Computed values

Within r2SCAN meta-GGA, Be18Al2SiC11 [P-3m1] is found to have an enthalpy of formation of -0.26 eV atom⁻¹.

Within r2SCAN meta-GGA, Ta5OsSi3 [P63/mcm, hexagonal] is found to have an enthalpy of formation of -0.27 eV atom⁻¹.

KCuTe2 [P4/nmm, tetragonal] was studied in r2SCAN+rVV10, where its enthalpy of formation equals -0.56 eV atom⁻¹.

Within GGA-PBE, V2AlC MAX phase is found to have an enthalpy of formation of -0.57 eV atom⁻¹. In experiments on it, the formation enthalpy is -188.3 kJ/mol, or -0.4879 eV/atom (298 K, from measured equilibrium temperature).